KMo3S3 (P63/m), holes
functional: r²SCAN+SOC
remark: The undoped crystal's own electrons and holes change the coefficient by 10 μV/K or more up to 10²⁰ per cm³ at 300 K, up to 10²⁰ at 600 K and up to 10²⁰ at 900 K, and the second set's often at heavier doping and lower temperature too. Those values, of which some even have their sign reversed, hang on the overlap, and on giving electrons and holes the same relaxation time. r2SCAN can close a real gap. HSE06 gives these bands no gap
thermopower at 900 K for a doping level of 1e+18 cm⁻³: -3 uV/K
thermopower at 900 K for a doping level of 1e+19 cm⁻³: -3 uV/K
thermopower at 900 K for a doping level of 1e+20 cm⁻³: -4 uV/K

CuGe2As3 (Imm2)
functional: HSE06
remark: doubtful: the average over energy may be far from the value at the Fermi level itself, and can even change the other way
average DOS within approximately ±0.2 eV of the Fermi level: 0.052 states/eV per atom

IrB3 (P6_3/mmc)
functional: r²SCAN
wavelength at the reflectance minimum: 420 nm
reflectance at the local minimum of the reflection spectrum: 29 %

K2Zr(BO3)2 (R-3m), N on O's site
functional: r²SCAN with HSE06 band edges
(−/0) thermodynamic transition level above the valence band edge: 2.38 eV
(−/0) thermodynamic transition level below the conduction band edge: 2.92 eV

(001)-oriented Ba3CaMg surface (Cmcm), film 12.5 angstroms in thickness
functional: HSEsol
remark: doubtful: it includes the strain energy of another functional's geometry
γ_surf: 0.36 J m-2

BaYCuCoO5 (P4mm)
functional: r²SCAN+U
basal-plane hole effective mass: 0.37 mₑ

C5H3ClN2O2 (P1), at a pressure of 2 GPa
functional: rVV10
volume: 10.2 Å³ per atom
measured: C5H3ClN2O2 (P1) at ambient pressure: volume 11.50 Å³/atom (100 K, diffraction)

LaNi2 (I41/amd)
functional: r²SCAN
density of states at the Fermi level: 0.82 per eV per atom

Ba2Zn3Ge5 (Ibam)
functional: r²SCAN
wavelength at the reflectance minimum: 540 nm
reflectance at the local minimum of the reflection spectrum: 51 %

AlxGa1−xSb (x = 0.375)/InxGa1−xSb (x = 0.0625) interface, pseudomorphic on InAs(001)
functional: HSE06+SOC
band offset CBM(In0.0625Ga0.9375Sb) − CBM(Al0.375Ga0.625Sb): -0.359 eV
band offset VBM(Al0.375Ga0.625Sb) − VBM(In0.0625Ga0.9375Sb): -0.189 eV
computed Eg(Al0.375Ga0.625Sb): 1.064 eV
computed Eg(In0.0625Ga0.9375Sb): 0.516 eV

yttrium orthoborate (P-1)
functional: HSE06
computed band-gap energy: 7.20 eV

Ca2WMoO6 (P21/c)
functional: r²SCAN+U
magnetic moment per atom: 0.00 Bohr magnetons per atom

Cu2ZnSiTe2S2 (C2), electron carriers
functional: HSE06+SOC
thermopower at 300 K for a doping level of 1e+18 cm⁻³: -323 uV/K
thermopower at 300 K for a doping level of 1e+19 cm⁻³: -173 uV/K
thermopower at 300 K for a doping level of 1e+20 cm⁻³: -78 uV/K
thermopower at 300 K for a doping level of 1e+21 cm⁻³: -31 uV/K

Hf2Mn3Ge (P63/mmc), (10-10) surface, 12.8 Å film
functional: HSE06
computed band-gap energy: 0.00 eV

BaMgPdZn2 (Imm2)
functional: r²SCAN
compression modulus: 48 GPa

NaSrCa2Nb4O12 (Pm)
functional: r²SCAN
transparency bandwidth above the lowest plasmon energy: 2.56 eV
spectral bandwidth of optical hyperbolicity: 0.00 eV
C*: 49
L*: 29
redness (a*): 49
colour coordinate b*: 3